Calculated properties

At the r2SCAN+U level, K3FeO4 (Pnma) shows a volume of 16.8 Å³/atom. Measurements on it find a volume of 17.15 Å³/atom (diffraction).